crystal & space group & case & theory & result & observed \\
\hline
rock-salt TiN & Fm-3m & - & r²SCAN with the coupling to phonons & Sommerfeld constant from r2SCAN with any spin-orbit coupling correction included 3.36 mJ/(mol K²) & Sommerfeld coefficient 2.5 mJ/(mol K²) (low-temperature specific heat) \\
cubic ZrAl$_{3}$ & - & spin-orbit: if heavy & r²SCAN with the coupling to phonons & Sommerfeld constant from r2SCAN with any spin-orbit coupling correction included 5.30 mJ/(mol K²) & ZrAl3 (tetragonal, I4/mmm): Sommerfeld coefficient 2.7 mJ/(mol K²) \\
Mn5Si3-type Zr5Si3 & P63/mcm & - & r²SCAN with the coupling to phonons & Sommerfeld constant from r2SCAN with any spin-orbit coupling correction included 8.32 mJ/(mol K²) & Sommerfeld coefficient 23.36 mJ/(mol K²) (low-temperature specific heat) \\
Ti$_{3}$AlC$_{2}$ MAX phase & - & - & r²SCAN with the coupling to phonons & Sommerfeld constant from r2SCAN with any spin-orbit coupling correction included 5.16 mJ/(mol K²) & Sommerfeld coefficient 4.5 mJ/(mol K²) (MAX phase, low-temperature heat capacity) \\
alpha-MoSi$_{2}$ & I4/mmm & - & r²SCAN with the coupling to phonons & Sommerfeld constant from r2SCAN with any spin-orbit coupling correction included 0.53 mJ/(mol K²) & Sommerfeld coefficient 0.57 mJ/(mol K²) (low-temperature specific heat) \\
Ir & - & - & Eliashberg theory (on r²SCAN's linear response, with PBEsol's spin-orbit correction) & Sommerfeld constant from r2SCAN with any spin-orbit coupling correction included 2.93 mJ/(mol K²); anisotropic Migdal–Eliashberg critical temperature T$_{c}$ (r²SCAN, SOC-corrected where applicable) 0.7 K; r2SCAN electron-phonon coupling constant λ including any spin-orbit correction 0.43; isotropic Eliashberg T$_{c}$ (r2SCAN, SOC-corrected where applicable) 0.6 K; London magnetic penetration depth of the defect-free crystal (r2SCAN plus any SOC correction) 23 nm; r2SCAN superconducting coherence length in the clean limit, including any spin-orbit correction 1302 nm & Sommerfeld coefficient 3.2 mJ/(mol K²) (fcc) \\
Ta2Se & P4/nmm & - & Eliashberg theory (on r²SCAN's linear response, with PBEsol's spin-orbit correction) & Sommerfeld constant from r2SCAN with any spin-orbit coupling correction included 10.42 mJ/(mol K²); electron-phonon coupling constant λ 0.89; relative spread of the superconducting gap over the Fermi surface (r2SCAN, with any SOC correction) 41 %; London magnetic penetration depth of the defect-free crystal (r2SCAN plus any SOC correction) 127 nm; ξ$_{0}$ (clean limit) 22.4 nm; λ × mean-squared phonon energy from r2SCAN (SOC correction included, if any) 192 meV² & Sommerfeld coefficient 12.39 mJ/(mol K²) (from the low-temperature heat capacity, on a polycrystal), electron–phonon coupling constant 0.61 (layered tetragonal, tP6, ceramic, by McMillan's formula, heat capacity with McMillan equation) \\
VSi$_{2}$ & Fddd & spin-orbit: if heavy & r²SCAN with the coupling to phonons & Sommerfeld constant from r2SCAN with any spin-orbit coupling correction included 4.00 mJ/(mol K²) & VSi2 (P6222): Sommerfeld coefficient 6.06 mJ/(mol K²) (low-temperature specific heat) \\